DFT results

1. Mg2SeTe [Cm], Cm order: HSE06 calculated band gap 2.85 eV
2. Cs2SrSn2Se2S2 [C2/m]: HSE06 calculated band gap 1.57 eV
3. Ag3BaTe3 [P6_3/m]: HSE06 calculated band gap 0.00 eV
4. CsAgFe2Br8 [P-3]: HSE06 calculated band gap 2.48 eV
5. Cl8Co2Tl3 [C2/m]: r²SCAN+U+rVV10 calculated band gap 0.00 eV
6. Al2As3In2N [Amm2]: HSE06 calculated band gap 0.00 eV
7. BiRhSe [P2_13]: HSE06 calculated band gap 0.70 eV
8. BaF6Si [Fm-3m]: PBEsol calculated band gap 7.11 eV
9. Al3GaN4 [Cm]: r²SCAN calculated band gap 4.12 eV; vs measured: Al0.75Ga0.25N (alloy, wurtzite, P63mc): band gap 5.25 eV (film, 300 K, deep-UV photoluminescence)
10. antifluorite Mg2Si, +2% biaxial strain in the (001) plane, other dimensions held: AK13 calculated band gap 1.04 eV; vs measured: unstrained Mg2Si (Fm-3m): band gap 0.78 eV (0 K)
11. Li3PbBi3ZnCl16 [P-4]: r²SCAN calculated band gap 3.83 eV
12. rocksalt SrTe: HSE06 calculated band gap 2.49 eV; vs measured: smallest direct gap 3.6 eV (optical spectroscopy)
13. AcScGeO5 [C2/c]: HSE06 calculated band gap 5.34 eV
14. C4Hf3Nb [Pmmm]: LDA calculated band gap 0.00 eV
15. NiPt [Cmmm]: HSE06 calculated band gap 0.00 eV; vs measured: Pt0.5Ni0.5 (alloy, disordered fcc, Fm-3m): band gap 0 eV (a metal, no gap)
16. Zr4IrZn3 [Pmmm]: r²SCAN calculated band gap 0.00 eV